Crystal & Space group & Functional & Calculated smallest same-k valence-to-conduction gap with SOC [eV] & experiment \\
\hline
Rb$_{3}$Ta(O$_{2}$)$_{4}$ & I-42m & DFT (r2SCAN) & 4.09 & - \\
CdTiTeO$_{6}$ & P-31c & DFT (r2SCAN) & 3.14 & - \\
Sb$_{4}$O$_{5}$F$_{2}$ & P2$_{1}$/c & r²SCAN+rVV10 & 3.48 & - \\
Li$_{2}$PbThTe$_{4}$ & P2/m & r²SCAN+rVV10 & 1.26 & - \\
NaSbF$_{6}$ & Fm-3m & DFT (r2SCAN) & 6.25 & - \\
Pb2SnCl8 & C2/m & r²SCAN+rVV10 & 2.65 & - \\
Ba$_{2}$PaSb$_{3}$ & C2/m & r²SCAN+rVV10 & 0.80 & - \\
Cs$_{5}$AuP$_{2}$ & P6$_{3}$/mmc & r²SCAN+rVV10 & 0.64 & - \\
Ba$_{4}$BiSbO$_{8}$ & Cmmm & DFT (r2SCAN) & 2.37 & - \\
Rb3Os2Br9 & P63/mmc & r²SCAN+rVV10 & 0.66 & - \\
Tl$_{2}$ZrI$_{2}$Cl$_{4}$ & C2/m & r²SCAN+rVV10 & 2.69 & - \\
CaTiTeO$_{6}$ & P312 & DFT (r2SCAN) & 3.38 & - \\
SrCa$_{2}$Te$_{3}$ & Immm & r²SCAN+rVV10 & 2.42 & - \\
TlBi3V2O10 & P1 & DFT (r2SCAN) & 2.62 & - \\
ZnSnP$_{2}$ & P-4m2 & DFT (r2SCAN) & 0.91 & ZnSnP2 (I-42d): band gap 1.67 eV (295 K, band-to-band photoluminescence) \\
CsNa$_{2}$SbS$_{4}$ & I-42m & r²SCAN+rVV10 & 2.76 & - \\
CsCuHfTe$_{2}$S & Cmcm & r²SCAN+rVV10 & 0.15 & - \\
CaBi$_{2}$PdO$_{6}$ & R3 & DFT (r2SCAN) & 1.48 & - \\
CaWN$_{3}$ & C2/m & DFT (r2SCAN) & 0.92 & - \\
Ba$_{2}$HgO$_{3}$ & R-3m & DFT (r2SCAN) & 2.60 & - \\
TlHgAlCl4 & C2/m & r²SCAN+rVV10 & 3.43 & - \\
ScSI & Pmmn & r²SCAN+rVV10 & 1.89 & - \\
IBr3Cl2 & C2/c & r²SCAN+rVV10 & 1.94 & - \\